DFT results

Compound & Space group & Case & Theory & Remark & Result & expt. \\
\hline
Cu2ZnSi0.875Ge0.125S4 & Pmn21 & random alloy & DFT (r2SCAN) & - & ΔH$_{f}$ -0.7 eV per atom & - \\
tetragonal SrHfO$_{3}$ & #140 & - & DFT (PBEsol) & - & computed band-gap energy 4.1 eV & SrHfO3 (cubic perovskite, Pm-3m): band gap 6.1 eV \\
In$_{2}$Ga$_{2}$AlSb$_{5}$ & #44 & - & DFT (r2SCAN) & - & lowest ω$_{opt}$(Γ) (< 0 if imaginary) 38.29 1/cm; average lattice thermal conductivity at 300 K 12.52 W/m-K; κ$_{l}$,avg (300 K, no isotope scattering) 12.62 W/m-K & - \\
Ca$_{2}$TiVO$_{6}$ & #14 & - & r²SCAN+U & - & local magnetic moment on Ti 0.03 μB; local magnetic moment on V 0.78 μB & - \\
HfZrTi$_{2}$N$_{4}$(11$\bar{2}$0) surface & #166 & 7.8 Å thick film & BLYP & - & electron work function 2.4 eV & - \\
InBiSb2Se2Te4 & Pm & - & r²SCAN+D3(BJ) & - & lowest ω$_{opt}$(Γ) (< 0 if imaginary) 35.85 1/cm & - \\
film of Im$\bar{3}$m Li (100) on P4$_{2}$/n Zr$_{3}$Ge (100) & - & - & r²SCAN+rVV10 & - & work of separation per unit area 1.79 J m-2; shortest interatomic distance across the interface 2.51 Å; work function difference (Li minus Zr$_{3}$Ge) -0.773 eV & - \\
BaPtZn & #194 & - & r²SCAN+SOC & - & ΔH$_{f}$ -0.7 eV per atom & - \\
CdInF3 & P4/nmm & (103) surface & r²SCAN+rVV10 & - & surface formation energy 0.4 J m-2 & - \\
La$_{3}$Mg$_{3}$Ni$_{2}$ & #12 & - & DFT (r2SCAN) & - & width of the hyperbolic frequency range 0.00 eV; mean interband ε″ (800–2500 nm) 38 & - \\
film of Pm$\bar{3}$m ScAl$_{3}$ (111) on Pnma GeSe (100) & - & - & r²SCAN+rVV10 & this method failed a lab check: work of separation & work of separation per unit area 0.85 J m-2 & - \\
La$_{5}$AuSn$_{2}$ & #55 & - & DFT (PBEsol) & - & DOS near E$_{F}$ (about ±0.4 eV) 1.031 states/eV per atom & - \\
Y$_{6}$Ag$_{5}$Bi & #71 & - & DFT (r2SCAN) & - & G-modulus 25.1 GPa; tensile modulus 67.1 GPa; Poisson's ratio ν 0.34; density ρ 7.17 g/cm3; inverse volume compressibility 68.7 GPa; A$_{U}$ 0.24 & - \\
BiAsS$_{3}$ & #14 & - & r²SCAN+rVV10 & - & density ρ 5.21 g/cm3; cohesive energy E$_{c}$ 3.28 eV per atom & - \\
GeRuS & #31 & - & DFT (r2SCAN) & - & ΔH$_{f}$ -0.5 eV per atom & - \\
zircon-type ScVO$_{4}$ & - & uniaxial strain ε = -2.4% along [001] & DFT (PBEsol) & - & volume 12 A^3/atom & unstrained ScVO4 (I41/amd): volume 11.79 Å³/atom (296 K, diffraction) \\
LiLa$_{4}$Mn$_{3}$O$_{12}$ & #2 & - & r²SCAN+U & - & magnetization M 0.5 Bohr magnetons per atom & - \\
SrCuAs$_{2}$O$_{7}$ & #14 & - & r²SCAN+U & - & average volume of strontium atoms by Bader partitioning 17.1 Å^3; average volume of copper atoms by Bader partitioning 10.5 Å^3; average volume of arsenic atoms by Bader partitioning 7.5 Å^3; average volume of oxygen atoms by Bader partitioning 15.2 Å^3 & - \\
NaCeCu2Cl8 & P-1 & - & r²SCAN+U shifted to the HSE06 gap & - & computed absorption edge offset above E$_{g}$ 0.12 eV; threshold energy for direct absorption of 10 per micrometer 0.98 eV; limiting efficiency of a 0.5-micrometre-thick solar cell based on the direct absorption spectrum 24.4 % & - \\
C$_{7}$H$_{13}$Cl$_{3}$HgN$_{2}$ & #9 & - & r²SCAN+rVV10 & - & mean Bader charge on nitrogen atoms -1.34 e; mean Bader charge on hydrogen atoms 0.08 e; mean Bader charge on mercury atoms 0.88 e; mean Bader charge on carbon atoms 0.36 e; mean Bader charge on chlorine atoms -0.57 e & - \\
Zr$_{3}$BeB$_{5}$(30$\bar{3}$2) surface & #189 & - & DFT (r2SCAN) & - & surface formation energy 3.1 J m-2 & - \\
Sc$_{3}$LiIn$_{3}$Si$_{2}$ & #189 & in the Sc$_{3}$CuIn$_{3}$Si$_{2}$ lattice & DFT (r2SCAN) & - & basal-plane ρ$_{e}$-ph at 300 K 34.27 μΩ cm; phonon contribution to the c-axis resistivity at 300 K 40.42 μΩ cm; electron-phonon mass enhancement parameter λ 0.347; 300 K electron mean free path 6.427 nm & - \\
ZnMoO$_{4}$(001) surface & #13 & 9.7 Å thick film & DFT (PBEsol) & - & surface ionization energy 7.7 eV & - \\
Fe3Ni & P4/mmm & - & DFT (r2SCAN) & - & density ρ 8.11 g/cm3; ΔE vs. competing phases 25 meV atom⁻¹; cohesive energy E$_{c}$ 4.70 eV per atom; density of states at the Fermi level 0.56 per eV per atom & - \\